Calculated properties

r²SCAN gives CuMnO4 (space group Cmcm) a largest local moment of 0.65 μ_B, a saturation magnetisation μ_0M_s of 0.00 T and a Fermi-level spin polarization magnitude of 100 %.
r²SCAN gives Mn2Ag (space group I4/mmm) a largest local moment of 3.98 μ_B, a saturation magnetisation μ_0M_s of 0.00 T, a Fermi-level spin polarization magnitude of 0.0 % and a FM stabilisation energy against the most favourable competing order of -269 meV per magnetic atom.
r2SCAN+U predicts that K2CoPdF6 (space group Fm-3m) has a largest local moment of 2.56 μ_B, a saturation magnetisation μ_0M_s of 0.08 T and a FM stabilisation energy against the most favourable competing order of -155 meV per magnetic atom.
r2SCAN+U gives Li2NiMnO4 (space group P2/m) a largest local moment of 2.63 μ_B, a saturation magnetisation μ_0M_s of 0.00 T and a FM stabilisation energy against the most favourable competing order of -34 meV per magnetic atom.
LDA predicts that MgMnSe2 (space group I-42d) has a largest local moment of 3.77 μ_B, a saturation magnetisation μ_0M_s of 0.00 T and a FM stabilisation energy against the most favourable competing order of -233 meV per magnetic atom.
r²SCAN gives ZrFeRh2 (space group Fm-3m) a largest local moment of 3.41 μ_B, a saturation magnetisation μ_0M_s of 0.76 T, a Fermi-level spin polarization magnitude of 65 % and a FM stabilisation energy against the most favourable competing order of 18 meV per magnetic atom.
GGA-PBE gives cubic double perovskite lanthanum cobalt manganite (space group Fm-3m) a largest local moment of 2.52 μ_B and a saturation magnetisation μ_0M_s of 0.60 T. In the lab, La2CoMnO6 (P21/c) shows a saturation moment per atom of 0.568 μB (powder, 5 K, vibrating-sample magnetometry at 5 T).
r²SCAN predicts that NiFe2VO6 (space group C2) has a largest local moment of 3.71 μ_B.
r2SCAN+rVV10 predicts that Cs6Fe4O9 (space group P1) has a largest local moment of 3.47 μ_B, a saturation magnetisation μ_0M_s of 0.00 T and a FM stabilisation energy against the most favourable competing order of -405 meV per magnetic atom.
r2SCAN+U gives KV2O5 (space group Cmme) a largest local moment of 0.68 μ_B, a saturation magnetisation μ_0M_s of 0.00 T and a FM stabilisation energy against the most favourable competing order of -3 meV per magnetic atom.
r2SCAN+U gives ZnNiO2 (space group Fd-3m) a largest local moment of 1.69 μ_B, a saturation magnetisation μ_0M_s of 0.00 T and a FM stabilisation energy against the most favourable competing order of -5 meV per magnetic atom.
r²SCAN gives Ba2YWO6 (space group Fm-3m) (remark: the magnetic order is undecided) a largest local moment of 0.25 μ_B, a saturation magnetisation μ_0M_s of 0.00 T, a Fermi-level spin polarization magnitude of 0.0 % and a FM stabilisation energy against the most favourable competing order of -14 meV per magnetic atom.
r2SCAN+U+rVV10 predicts that MnZrBr6 (space group R-3) has a largest local moment of 4.55 μ_B, a saturation magnetisation μ_0M_s of 0.00 T and a FM stabilisation energy against the most favourable competing order of -2 meV per magnetic atom.
r²SCAN predicts that Rb5NiO2 (space group Immm) has a largest local moment of 0.87 μ_B, a saturation magnetisation μ_0M_s of 0.04 T, a Fermi-level spin polarization magnitude of 55 % and a FM stabilisation energy against the most favourable competing order of 84 meV per magnetic atom.
r²SCAN gives Ba2FeBe3As4 (space group P4/nmm) a largest local moment of 2.85 μ_B, a saturation magnetisation μ_0M_s of 0.00 T, a Fermi-level spin polarization magnitude of 0.0 % and a FM stabilisation energy against the most favourable competing order of -256 meV per magnetic atom.
r²SCAN gives Ba3Fe8Ge3As5 (space group Amm2) a largest local moment of 2.88 μ_B, a saturation magnetisation μ_0M_s of 0.00 T, a Fermi-level spin polarization magnitude of 0.0 % and a FM stabilisation energy against the most favourable competing order of -152 meV per magnetic atom.